Computed values

rhombohedral Cs₂KNpCl₆ [R3̄m] / r²SCAN+U / occupied Np 5f band centre relative to the VBM: -0.31 eV / number of electrons in occupied 3p states per Cl atom: 5.6 / occupied Cl 3p band centre relative to the VBM: -3.26 eV
RbK2Tl2Cl5 [Immm] / r²SCAN+rVV10 / main component V_zz of the EFG tensor at Rb: 1.53 ×10²¹ V/m² / quadrupole asymmetry parameter for rubidium: 0.82 / magnitude of the Rb quadrupole coupling constant: 4.93 MHz / maximum rubidium nuclear quadrupole resonance (NQR) frequency: 2.73 MHz / main component V_zz of the EFG tensor at K: 0.41 ×10²¹ V/m² / quadrupole asymmetry parameter for potassium: 0.71
monoclinic MnNb₃₅N₁₈ [Cm] / DFT (PBEsol) / cell volume per atom: 13.1 Å³ per atom
rock-salt scandium monoselenide, -2% equibiaxial strain in (001) / hybrid DFT (HSE06) / calculated electronic band gap: 0.00 eV
chalcostibite copper antimony disulfide / DFT (PBEsol) / frequency of the lowest Γ-point optical mode (negative values denote imaginary frequencies): 30.82 cm^-1 / orientation-averaged phonon thermal conductivity at room temperature: 3.314 W/(m K) / directionally averaged lattice thermal conductivity at room temperature without isotope scattering: 3.327 W/(m K) [measured: thermal conductivity = 1.5 W/(m K) (300 K)]
orthorhombic Ta₃Ru₈Al₇(010) slab [Cmmm] / the study of adsorption in HSE06 (starting from r²SCAN's structures) / HSE06-calculated hydrogen adsorption energy ΔE_H: -0.20 eV / HSE06 adsorption energy of CO: -0.58 eV / ΔE_ads(H) − ΔE_ads(CO) (HSE06): 0.38 eV
GaHfSe [P4/nmm] / DFT (r2SCAN) / density of states at the Fermi energy including spin-orbit interaction: 0.41 per eV per atom
tetragonal TaMoVCrC₂ [P4mm] / MACE-MPA-0 (machine-learned potential) / VRH shear modulus G: 147.3 GPa / E_VRH: 379.3 GPa / single-crystal elastic constant C11: 512.0 GPa / single-crystal elastic constant C12: 272.3 GPa / single-crystal elastic constant C13: 139.7 GPa / single-crystal elastic constant C33: 556.5 GPa
monoclinic La₄Rh₂Ga [Cc] / DFT (r2SCAN) / Fermi-level DOS projected onto La 5d orbitals (per eV per La atom): 0.86 / Fermi-level DOS projected onto La 4f orbitals (per eV per La atom): 0.091 / Fermi-level DOS projected onto Rh 4d orbitals (per eV per Rh atom): 0.24 / Fermi-level DOS projected onto Ga 4s orbitals (per eV per Ga atom): 0.025 / Fermi-level DOS projected onto Ga 4p orbitals (per eV per Ga atom): 0.58
Sr2LaZn3 [Cmmm] / DFT (r2SCAN) / bandwidth of hyperbolic dispersion: 0.00 eV / avg. Im ε_inter for λ from 800 to 2500 nm: 35
trigonal NiNF [P3̄m1] / hybrid DFT (HSE06) / electronic dielectric constant: 4.51 / refr. index: 2.12 / birefringence: 0.386 / reflectance R (hν < E_g): 0.129 / electronic part of the polarisability (α_el): 3.77 Å³ per formula unit
triclinic CdV₂O₂F₈ [P1̄] / r²SCAN+rVV10 / density-of-states mass m_d* for holes: 14 m0 / effective DOS N_v (T = 300 K): 1.3e+21 cm^-3 / valence-band separation E_v1 − E_v2: 0.03 eV
tetragonal ZrNb₂Mo [P4/mmm] / DFT (r2SCAN) / bandwidth of hyperbolic dispersion: 0.00 eV / avg. Im ε_inter for λ from 800 to 2500 nm: 42
monoclinic Zn₃Te₂Se [Cc], substitutional N on the Te site, at (0.39, 0.25, 0.64), Wyckoff 4a / hybrid DFT (HSE06) / transition level ε(0/-1) measured from the VBM: 0.06 eV / transition level ε(0/-1) measured down from the CBM: 2.17 eV
orthorhombic Sr₃AlAs₃ [Cmce], Sr self-interstitial / r²SCAN+rVV10 with HSE06 band edges (remark: further charges may be stable) / transition level ε(+2/+1) measured from the VBM: 1.46 eV / transition level ε(+2/+1) measured down from the CBM: 0.12 eV
triclinic ordered Sb₂Se₀.₇₅S₂.₂₅(001) slab [P1̄], top layer Se, then S, 2 Sb, 2 S and 2 S, from the bulk band edges / hybrid DFT (HSE06) / surface ionization potential (IP): 5.70 eV
crystalline Ta3Zn on amorphous ZrO2 / DFT (r2SCAN) (remark: a learned potential made the glass; this method failed its lab check) / effective work function: 3.643 eV
triclinic CuMg₂(PO₄)₂ [P1̄] / DFT (r2SCAN) / site-resolved magnetic moment (Cu): 0.70 Bohr magnetons
monoclinic CsTlTi₄V₆O₂₄ [P2₁] / r²SCAN+U / calculated smallest direct gap: 2.89 eV
rhombohedral beryllium silicon nitride [R32] / GW (G0W0@r²SCAN) / calculated electronic band gap: 5.76 eV
h-BN [P63/mmc], at 600 K / r²SCAN+rVV10 / lattice thermal conductivity κ_L: 130 W/(m K) / κ_lat without phonon-isotope scattering: 150 W/(m K) / phonon thermal conductivity for a grain size of 100 nm: 92 W/(m K) / lattice contribution to the thermal diffusivity: 40 mm²/s / C_V: 3.27 MJ/(m³ K) / heat-capacity-weighted relative anharmonic linewidth (% of phonon frequency): 0.82
hexagonal CoAl₆Ge₂ [P6̄] / DFT (r2SCAN) / crystal density: 4.149 g/cm^3 / ⟨d_NN⟩: 2.447 angstrom
C14H14N4O4 [P-1], -1.5% biaxial strain in the (001) plane / r²SCAN+rVV10 / energy difference ΔE with respect to the unstrained lattice: 0.237 meV atom⁻¹ / direction-averaged in-plane stress σ_ip (positive for tension): -0.333 GPa
Sr₅(AsO₄)₃F apatite, holes / r²SCAN+SOC (remark: The holes are so heavy that they may hop rather than move in bands, which the calculation assumes) / Seebeck coefficient S at room temperature and doping concentration 1e+18 cm⁻³: 744 uV/K / Seebeck coefficient S at room temperature and doping concentration 1e+19 cm⁻³: 545 uV/K / Seebeck coefficient S at room temperature and doping concentration 1e+20 cm⁻³: 348 uV/K / Seebeck coefficient S at room temperature and doping concentration 1e+21 cm⁻³: 159 uV/K